We ran r2SCAN+rVV10 on BiSb2Se5 (C2/m, #12) and found that its volume is 27.9 Å3/atom.

We ran r2SCANh on perovskite bismuth indate (Pna21, #33) and found that its volume is 14.1 Å3/atom. Experiment gives BiInO3 (Pna21) a volume of 13.99 Å³/atom (diffraction).